DFT results

We ran r2SCAN meta-GGA on KSr3Pb3Cl13 (R3) and found that its shear modulus is 9 GPa and its Young's modulus is 25 GPa.
When Sr5Mo2P7 (P-1) is calculated with HSE06 hybrid DFT, the computed energy gap is 1.01 eV.
When K2MgH4 (I4/mmm) is calculated with GGA-PBEsol, the ρ_calc is 1.658 g cm⁻³, the mean nearest-neighbor separation is 2.219 angstrom, the unit-cell parameter a is 3.989 angstrom, the c-axis length is 13.41 angstrom and the mean bond length between the K site and its 9 nearest neighbours is 2.796 angstrom. Experiment gives it a = 4.036, c = 13.592 Å (diffraction).
When interstitial H (H_i) in Sc2SeS2 (Immm) is calculated with r2SCAN with HSE06 band edges, the ε(+/−) − E_v is 1.80 eV and the E_c − ε(+/−) is 0.32 eV.
When Sr3Ag4Sn2 (C2/m) is calculated with r2SCAN meta-GGA, the unscreened plasma frequency is 3.12 eV, the √⟨v_F²⟩ is 4.15 ×10⁵ m/s, the ρ_0λ product is 23.2 ×10⁻¹⁶ Ω m², the ω_p,min is 2.13 eV, the maximum plasma frequency is 3.90 eV and the ρ × λ (best axis) is 15.1 ×10⁻¹⁶ Ω m².
We ran r2SCAN with HSE06 band edges on a missing Te atom (VTe) in Cu2HgSiTe2S2 (C2) and found that its ε(0/−) − E_v is 0.83 eV and its E_c − ε(0/−) is 0.18 eV.
When FeAl2(PO4)3 (P1) is calculated with r2SCAN+U, the O 2p orbital occupancy per atom is 5.1 and the normalized first moment of the occupied O 2p projected density of states about the VBM is -2.70 eV.
We ran GGA-PBEsol on Rb2NaZnF6 (Fm-3m) and found that its lowest optical-branch frequency at the BZ center (negative for an imaginary mode) is 80.80 cm^-1.